First-principles data

[DFT-r2SCAN] TiRhPdSn [I-4m2]: unscreened Drude plasma frequency ħω_p = 1.85 eV, lowest principal unscreened plasma frequency = 1.59 eV, lowest bulk plasmon energy = 13.75 eV, solar absorptance of an opaque sample = 47 %, daylight transmission at 10 nm thickness = 20 %, hyperbolic window width = 0.00 eV
[r2SCAN+rVV10] C3H6Br2Cu2N6 [P2_1/m]: hole density-of-states effective mass = 7.7 mₑ, VB effective density of states at room temperature = 5.4e+20 per cm³, energy separation between the two highest valence bands = 0.00 eV
[DFT-r2SCAN] V3Sn [Pm-3n], (110) surface, ending in half a plane of Sn over 2 V: E_vac − E_F = 4.55 eV
[PBEsol with spin–orbit coupling] Pd4Au3In [I4/mmm]: electrical resistivity along the a axis at room temperature = 5.5 uOhm cm, ρ_c(300 K) = 5.7 uOhm cm
[DFT-r2SCAN] Ag3As4MgSr2 [P-4m2]: R at λ = 450 nm = 37 %, R at λ = 550 nm = 36 %, R at λ = 633 nm = 30 %, R at λ = 650 nm = 28 %
[DFT-HSE06] Sn3WO6 [P21/m]: calculated VBM–CBM gap = 3.28 eV
[DFT-PBEsol] IrMgZn2 [I4/mmm]: lowest Γ-point phonon frequency excluding acoustic modes (imaginary reported as negative) = 127.1 cm^-1, basal-plane ρ_e-ph at room temperature = 11.13 uOhm cm, ρ_c (phonon-limited, 300 K) = 13.32 uOhm cm, electron-phonon coupling strength λ = 0.381, 300 K electron mean free path = 10.90 nm
[DFT-HSE06] Ca2Cu3Ga [R-3m]: lowest Γ-point phonon frequency excluding acoustic modes (imaginary reported as negative) = 98.78 cm^-1
[SevenNet-0 (machine-learned potential)] AgAlScY [F-43m]: lowest Γ-point phonon frequency excluding acoustic modes (imaginary reported as negative) = 91.36 cm^-1
[r2SCAN+rVV10 with HSE06 band edges] P4mm PbTiO3(100) on P63/mmc WS2(0001): barrier height for holes going from the film to the substrate = -0.455 eV, barrier height for electrons going from the substrate to the film = 0.898 eV
[r2SCAN+rVV10] InSbO3 [R3m]: ΔH_f = -1.59 eV per atom
[DFT-HSE06] CaF6TlV [Imma]: calculated smallest direct band-gap energy E_g,dir = 3.68 eV, calculated E_g (with SOC) = 3.60 eV
[r2SCAN+rVV10 shifted to the HSE06 gap] AlGaSe4Sr [P4/nbm]: long-wavelength index of refraction = 2.37, high-frequency dielectric constant = 5.60, 589 nm refractive index = 2.49, birefringence in the long-wavelength limit = 0.159, birefringence at a wavelength of 589 nm = 0.194, constringence = 14
[r2SCAN+U] MnFe3V2(PO4)6 [P1]: elastic tensor component C24 = -13.2 GPa, elastic tensor component C25 = 0.5 GPa, elastic tensor component C26 = -23.4 GPa, elastic tensor component C34 = -10.3 GPa, elastic tensor component C35 = -15.7 GPa, elastic tensor component C36 = -7.1 GPa
[DFT-r2SCAN] Rh2O3(III)-type In2O3: volume = 12.5 Å^3/atom [expt.: In2O3 (R-3c): volume 12.61 Å³/atom (diffraction)]
[r2SCAN+rVV10] Ba2GeS4 [Pnma]: volume = 26.9 Å^3/atom [expt.: volume 26.92 Å³/atom (diffraction)]